Simulation summary

rock-salt silver(I) fluoride (Fm-3m); SCAN; volume: 15 Å³/atom [expt.: volume = 14.89 Å³/atom (diffraction)]
(105)-oriented Al4 Lu1 surface (Imma); r²SCAN; Ead (intact N2, r2SCAN): -1.03 eV